LAK predicts that claudetite (arsenic trioxide) (space group P21/c, no. 14) (using the r2SCAN-rVV10 relaxed structure) has a calculated E_gap of 4.3 eV. When it is measured, the band gap is 4.0 eV (monoclinic).

r²SCAN+rVV10+SOC predicts that MgBeGe2As4 (space group I-4, no. 82) has a calculated E_gap of 0.8 eV.

r²SCAN predicts that Sc5RuZn4 (space group P4/mmm) has a calculated E_gap of 0.0 eV.

HSE06 gives Cs2MnGeCl6 (space group Fm-3m, no. 225) a calculated E_gap of 3.5 eV.

DD-r²SCANH gives ordered Sc0.5Ga0.5N (space group P3m1, no. 156) ([1-100] axis strained uniaxially by -4.5%) a calculated E_gap of 3.6 eV.

HSE06 gives TlCo2O4 (space group P2/m, no. 10) a calculated E_gap of 1.2 eV.

HSE06 predicts that gallium monoxide (space group Aea2, no. 41) has a calculated E_gap of 3.0 eV.

r²SCAN gives Ca4Mg3Au (space group P4/mmm, no. 123) a calculated E_gap of 0.0 eV.

HSE06 gives Nb2Ag (space group Fmmm, no. 69) (using the Nb2Cu cell parameters) a calculated E_gap of 0.0 eV.

HSE06 predicts that SiH2SeS (space group P1, no. 1) has a calculated E_gap of 1.6 eV.

HISS+SOC gives the CsLi2Sb (100) surface (space group Pmmn, no. 59) (film 4.8 angstroms in thickness) a calculated E_gap of 1.5 eV.

r²SCAN predicts that KAg3Mn(CN)6 (space group P312, no. 149) has a calculated E_gap of 2.0 eV.

rMS-RPBEl gives the YZnRhGe2 (100) surface (space group I-4m2, no. 119) (film 4.0 angstroms in thickness) a calculated E_gap of 0.0 eV.

HSE06 gives Ra2CrPaO6 (space group Fm-3m) a calculated E_gap of 4.6 eV.

AM05 gives 2H-gallium phosphide a calculated E_gap of 1.3 eV. Experiment gives GaP (P63mc) a band gap of 2.19 eV (nanostructure, film, 10 K, photoluminescence excitation).

HSE06 predicts that Pd3VTe4 (space group P-43m, no. 215) has a calculated E_gap of 0.0 eV.

vdW-DF gives Ir4Sb4TeSe3 (space group R3, no. 146) a calculated E_gap of 1.1 eV.

PBEsol gives YZrN2 (space group R-3m, no. 166) a calculated E_gap of 0.0 eV.

HSE06 gives K3Y(BO3)2 (space group P-3m1, no. 164) a calculated E_gap of 4.6 eV.

r²SCAN gives Ca2VIr3 (space group P63/mmc, no. 194) a calculated E_gap of 0.0 eV.

r²SCAN gives Ta2CSe (space group P-3m1) a calculated E_gap of 0.0 eV.

HSE06 predicts that Zr4Ti2NbBi (space group Amm2, no. 38) has a calculated E_gap of 0.0 eV.

HSE06 gives BaMg2(PO4)2 (space group R-3, no. 148) a calculated E_gap of 7.5 eV.

revPBE gives rutile GeO2 (space group P42/mnm) a calculated E_gap of 1.1 eV. Measurements on it find a band gap of 4.68 eV (rutile).